Calculated properties

Within r²SCAN+D3(BJ), trigonal Mg₃H₄O₅ (P3̄m1, no. 164) (-2% uniaxial strain along [1-100]) is found to have a directionally averaged hole effective mass (harmonic mean) of 1.293 mₑ, an E_strained − E_unstrained of 2.133 meV atom⁻¹ and a longitudinal stress in uniaxial tension (+) or compression (−) of -3.843 GPa.

trigonal InAl₂P₃ (P3m1, no. 156) was studied in GGA-PBEsol, where its directionally averaged hole effective mass (harmonic mean) equals 0.298 mₑ.

Within PBE+D3, villiaumite (NaF) (-3% uniaxial strain along [110], other dimensions held) is found to have a directionally averaged hole effective mass (harmonic mean) of 2.331 mₑ, an E_strained − E_unstrained of 3.123 meV atom⁻¹ and a longitudinal stress in uniaxial tension (+) or compression (−) of -2.726 GPa.

B1 SrTe was studied in MS2, where its directionally averaged hole effective mass (harmonic mean) equals 0.391 mₑ.

B3P2N (Imm2) was studied in GGA-PBEsol, where its directionally averaged hole effective mass (harmonic mean) equals 0.282 mₑ, its VRH shear modulus G equals 189.9 GPa, its Young's modulus (Voigt–Reuss–Hill average) equals 436.6 GPa, its highest Gamma-point phonon wavenumber of the calculated cell equals 972.5 cm^-1, its mixing enthalpy with respect to F4̄3m BP and F4̄3m BN equals 325.3 meV atom⁻¹ and its ν_H equals 0.149.

trigonal Be₃Hg₂ZnTe₆ (P3m1, no. 156) was studied in GGA-PBE, where its directionally averaged hole effective mass (harmonic mean) equals 0.237 mₑ.

rhombohedral In₂S₃ (R3̄c, no. 167) was studied in DFT-LDA, where its directionally averaged hole effective mass (harmonic mean) equals 0.646 mₑ.

tetragonal ScAl₂N₃ (I4̄m2, no. 119) was studied in GGA-PBEsol (remark: doubtful), where its directionally averaged hole effective mass (harmonic mean) equals 1.750 mₑ.

3C-SiC (F-43m) (-1.2% biaxial strain in the (001) plane) was studied in GGA-PBEsol (remark: doubtful), where its directionally averaged hole effective mass (harmonic mean) equals 0.497 mₑ. In the lab, unstrained SiC (3C, F-43m) shows a hole mass of 0.45 m_e.

halite (NaCl) was studied in PW91, where its directionally averaged hole effective mass (harmonic mean) equals 1.305 mₑ.

Within rSCAN, gamma-P₃N₅ (-2.4% biaxial strain in the (001) plane) is found to have a directionally averaged hole effective mass (harmonic mean) of 0.998 mₑ, an E_strained − E_unstrained of 21.94 meV atom⁻¹ and a mean biaxial stress (tension positive) of -15.93 GPa.

Within GGA-PBEsol, monoclinic Mg₂CdHgTe₄ (Cm, no. 8) is found to have a directionally averaged hole effective mass (harmonic mean) of 0.242 mₑ.

CaMg2Bi2 (P-3m1) (at 4 GPa) was studied in GLLB-SC, where its directionally averaged hole effective mass (harmonic mean) equals 0.187 mₑ. In the lab, CaMg2Bi2 (P-3m1) at ambient pressure shows a hole mass of 0.46 m_e (single crystal, density-of-states mass from room-temperature Seebeck and Hall data).

Within DFT-LDA, orthorhombic BaBr₂ (Pnma, no. 62) (on the lattice of BaCl2) (remark: doubtful) is found to have a directionally averaged hole effective mass (harmonic mean) of 0.790 mₑ.

Within mBJ, rhombohedral CdGeN₂ (R3̄m, no. 166) is found to have a directionally averaged hole effective mass (harmonic mean) of 0.681 mₑ.

tetragonal In₂BP₃ (I4̄m2, no. 119) was studied in GGA-PBE (remark: doubtful: the gap is so narrow that the bands may be inverted), where its directionally averaged hole effective mass (harmonic mean) equals 0.144 mₑ.

Within PBE+D3, periclase (MgO) (+1.6% uniaxial strain along [001]) is found to have a directionally averaged hole effective mass (harmonic mean) of 0.868 mₑ.

Within PBE+D3(BJ), a free-standing 2D crystal of α-PtO₂ (P3̄m1, no. 164) (2 layers) (remark: doubtful) is found to have a directionally averaged hole effective mass (harmonic mean) of 2.220 mₑ.

orthorhombic InNbO₄ (Cmmm, no. 65) was studied in DFT-LDA, where its directionally averaged hole effective mass (harmonic mean) equals 1.915 mₑ.

orthorhombic ordered Si₀.₅Ge₀.₅ (Pmma, no. 51) was studied in GGA-PBEsol, where its directionally averaged hole effective mass (harmonic mean) equals 0.138 mₑ.

wurtzite CdSe (P6₃mc, no. 186) was studied in GGA-PBEsol, where its directionally averaged hole effective mass (harmonic mean) equals 0.158 mₑ. When it is measured, the hole mass is 0.6 m_e.

Ge2Ga2O5 (P-3m1) was studied in DFT-LDA, where its directionally averaged hole effective mass (harmonic mean) equals 1.061 mₑ.

sulvanite Cu3NbSe4 (P-43m) was studied in PW91, where its directionally averaged hole effective mass (harmonic mean) equals 0.636 mₑ.

CaCl2-type CaBr2 (Pnnm) was studied in GGA-PBE, where its directionally averaged hole effective mass (harmonic mean) equals 2.782 mₑ.

Within GGA-PBEsol, monoclinic Na₂LiCo₃O₆ (C2/m, no. 12) (remark: doubtful) is found to have a directionally averaged hole effective mass (harmonic mean) of 4.290 mₑ.

Within GGA-PBE, wurtzite ZnS (P63mc) is found to have a directionally averaged hole effective mass (harmonic mean) of 0.434 mₑ. As measured, it has a hole mass of 0.49 m_e (in the basal plane, top).

cubic InB₃N₄ (P4̄3m, no. 215) (+0.75% biaxial strain in the (001) plane) was studied in PBEsol+D3, where its directionally averaged hole effective mass (harmonic mean) equals 1.032 mₑ.

β-ZnP2 (P21/c) was studied in TASK, where its directionally averaged hole effective mass (harmonic mean) equals 0.375 mₑ. Experiment gives ZnP2 (P21/c) a hole mass of 4.27 m_e (along a, exciton reflectivity and transmission spectra).

cubic antiperovskite Ca₃NSb (-3% biaxial strain in the (111) plane) was studied in GGA-PBE (remark: doubtful: the gap is so narrow that the bands may be inverted), where its directionally averaged hole effective mass (harmonic mean) equals 0.124 mₑ.

cubic KTaO₃ (Pm3̄m, no. 221) was studied in r²SCAN (remark: doubtful), where its directionally averaged hole effective mass (harmonic mean) equals 1.469 mₑ.

tetragonal Tl₂CdCl₄ (I4/mmm, no. 139) was studied in vdW-DF2 (remark: doubtful), where its directionally averaged hole effective mass (harmonic mean) equals 0.814 mₑ.

Within rSCAN, BeZnS2 (P3m1) is found to have a directionally averaged hole effective mass (harmonic mean) of 0.574 mₑ.